Simulation summary

We ran HISS+SOC on HfWTi$_{2}$Si$_{4}$ (space group Pm, no. 6) and found that its theoretical band gap is 0.00 eV.

When gadolinium orthoferrite perovskite is calculated with LAK, the formation energy is -2.81 eV per atom. In experiments on it, the formation enthalpy is -1370 kJ/mol (compiled experimental thermochemistry).

We ran r²SCAN on Mg3V2O8 (space group Cmce) and found that its nearest neighbours (V–O) is 1.69 Å and its nearest neighbours (Mg–O) is 2.02 Å.

When amorphous In62Ge18Sn13Zn7 oxide is calculated with r2SCAN with HSE06's shift (remark: a learned potential made the glass), the refractive index at 633 nm is 2.053.

We ran r²SCAN on the (21-31) surface of K3SbSe4 (space group R3c) and found that its surface energy is 0.25 J/m².

When amorphous tin indium aluminum oxide (Sn$_{0.68}$In$_{0.21}$Al$_{0.11}$O$_{1.84}$) is calculated with r2SCAN+rVV10 (remark: a learned potential made the glass; this method failed its lab check; its conductivities tend to be low), the Allen-Feldman thermal conductivity at 300 K is 0.792 W/(m K) and the thermal diffusivity at 300 K is 0.319 mm²/s.

We ran PBEsol on LaBi$_{4}$AgS$_{8}$ (space group R3m, no. 160) and found that its hole mass (harmonic mean over directions) is 1.097 m_e, its shear modulus (Hill average) is 9.74 GPa, its Young's modulus (Hill average) is 27.39 GPa, its elastic constant C11 is 71.22 GPa and its elastic constant C12 is 47.52 GPa.

When C$_{13}$H$_{11}$F$_{6}$N$_{4}$P (space group P2$_{1}$/m, no. 11) is calculated with r2SCAN+rVV10, the energy above hull is 213 meV/atom, the cohesive energy is 4.99 eV/atom and the density is 1.83 g/cm³.

When Rh2Ta9S6 (space group P-62m) is calculated with r²SCAN, the volume is 18.6 Å³ per atom.

We ran r²SCAN on Zr$_{3}$Tc$_{2}$Cu (space group P4/mmm, no. 123) and found that its mean Bader charge (Zr) is 1.35 e, its mean Bader charge (Tc) is -1.46 e and its mean Bader charge (Cu) is -1.14 e.

When Ag$_{3}$SbS$_{4}$ (space group I$\bar{4}$2m, no. 121) is calculated with r²SCAN (remark: signs depend on the cell's orientation), the piezoelectric stress coefficient (e14) is -0.44 C/m² and the piezoelectric stress coefficient (e36) is -0.24 C/m².

When MnPt$_{3}$ (space group Cmmm, no. 65) is calculated with r²SCAN, the states at the Fermi level is 0.80 per eV per atom.

When K$_{4}$PaNp$_{3}$O$_{12}$ (space group R$\bar{3}$, no. 148) is calculated with r2SCAN+U, the energy above hull is 19 meV/atom and the density is 6.65 g/cm³.

We ran r²SCAN on Sc$_{2}$Ni$_{2}$Pt (space group P4/mbm, no. 127) and found that its permittivity at 633 nm (ε1) is -7.0 and its permittivity at 633 nm (ε2) is 23.

When In$_{5}$GaSn$_{2}$ (space group Pbam, no. 55) is calculated with r²SCAN, the field gradient Vzz (Ga) is -2.19 ×10²¹ V/m², the field gradient's asymmetry (Ga) is 0.57, the quadrupole coupling size (Ga) is 9.04 MHz, the highest NQR line (Ga) is 4.76 MHz, the field gradient Vzz (Sn) is -3.03 ×10²¹ V/m² and the field gradient's asymmetry (Sn) is 0.08.

When NaAg$_{3}$Br$_{3}$I (space group P4/mmm, no. 123) is calculated with SG4, the hole mass (harmonic mean over directions) is 0.399 m_e, the shear modulus (Hill average) is 10.95 GPa, the Young's modulus (Hill average) is 30.08 GPa, the highest zone-centre vibration of the computed cell is 202.6 cm⁻¹, the Poisson's ratio (Hill average) is 0.373 and the longitudinal speed of sound in a polycrystal is 2.998 km/s.

When TlCeW2O8 (space group C2/c) is calculated with r2SCAN+U, the mean Bader charge (Tl) is 0.85 e, the mean Bader charge (Ce) is 2.26 e, the mean Bader charge (W) is 3.13 e and the mean Bader charge (O) is -1.17 e.

We ran r2SCAN with HSE06 band edges on a chlorine substitutional on oxygen in Bi$_{2}$(SeO$_{3}$)$_{3}$ (bismuth selenite) (space group P2$_{1}$/c, no. 14) (reduced coordinates (0.06, 0.05, 0.43), position 4e) and found that its zero phonon line (hole capture at charge 0) is 2.53 eV, its relaxation energy (hole capture at charge 0) is 1.28 eV, its mean phonon energy (hole capture at charge 0) is 41 meV, its classical barrier to nonradiative capture (hole capture at charge 0) is 0.30 eV, its emission peak if radiative (hole capture at charge 0) is 1.25 eV and its emission width at 300 K (hole capture at charge 0) is 0.66 eV.

When SiGe (space group P$\bar{6}$m2, no. 187) ((10$\bar{1}$0)-plane biaxial strain: -0.75%) is calculated with LDA, the theoretical smallest direct gap is 0.479 eV.

When Li$_{2}$ZnIn$_{4}$Se$_{4}$S$_{2}$ (space group P$\bar{3}$m1, no. 164) is calculated with an independent-particle absorption spectrum (r2SCAN, shifted to HSE06's gap), the theoretical height of the onset of absorption above the band gap is 0.04 eV, the birefringence at 589 nm is 0.141 and the refractive index at 589 nm is 2.81.

We ran r2SCAN and r2SCAN+rVV10 on WMo$_{3}$Se$_{2}$S$_{6}$ (space group P3m1, no. 156) (remark: signs depend on the cell's orientation) and found that its Pockels coefficient (r33) is -0.20 pm/V, its Pockels coefficient (r22) is 0.14 pm/V, its Pockels coefficient (r51) is -0.06 pm/V and its Pockels coefficient (r13) is -0.03 pm/V.

We ran r2SCAN+rVV10 on Rb3Bi2PuS6 (space group C2/m) and found that its field gradient Vzz (Bi) is -2.39 ×10²¹ V/m², its field gradient's asymmetry (Bi) is 0.01, its quadrupole coupling size (Bi) is 24.3 MHz and its highest NQR line (Bi) is 4.06 MHz.

We ran r²SCAN on Y2Rh3ZnGa4 (space group P-4m2) and found that its absorption of a small sphere in water (400 to 700 nm) is 23 μm²/μm³ and its absorption of a small sphere in water (700 to 1350 nm) is 4.6 μm²/μm³.

When Rb$_{3}$TlW$_{2}$S$_{8}$ (space group P$\bar{3}$m1, no. 164) is calculated with r2SCAN+rVV10, the nearest neighbours (W–S) is 2.16 Å, the nearest neighbours (Tl–S) is 2.99 Å and the nearest neighbours (Rb–S) is 3.28 Å.

When KAgBa2Sb2 (space group P-6m2) is calculated with r²SCAN, the density of states within about 0.4 eV of the Fermi level is 0.221 states/eV per atom.

When SnGe$_{2}$SiO$_{8}$ (space group C2/m, no. 12) is calculated with PBEsol, the transverse speed of sound in a polycrystal is 4.672 km/s and the elastic Debye temperature is 726.5 K.

When MgCu$_{2}$ (space group Fd$\bar{3}$m, no. 227) is calculated with r²SCAN, the shear modulus is 33 GPa and the Young's modulus is 89 GPa. As measured, MgCu2 (Fd-3m) has a shear modulus of 36 GPa (Voigt average from measured stiffnesses).

When CsAuP$_{2}$S$_{7}$ (space group C2/c, no. 15) is calculated with r2SCAN+SOC, the r2SCAN gap with the coupling is 1.72 eV.

We ran r2SCAN+rVV10 on RaP$_{3}$ (space group P2$_{1}$/c, no. 14) and found that its nearest neighbours (P–P) is 2.18 Å and its nearest neighbours (Ra–P) is 3.35 Å.

We ran r2SCAN+rVV10 on C$_{10}$H$_{4}$Cl$_{8}$N$_{2}$Zn (space group P4$_{2}$nm, no. 102) and found that its electron mass (in the ab plane) is 11 m_e and its electron mass (along c) is 2.0 m_e.

We ran HSE06 on Mo2Co3Pt (space group P-6m2) (remark: doubtful) and found that its lowest optical phonon at the zone centre (negative if imaginary) is -424.3 cm⁻¹.

We ran r²SCAN on AgMo6Se4S4 (space group P1) and found that its states at the Fermi level is 0.55 per eV per atom.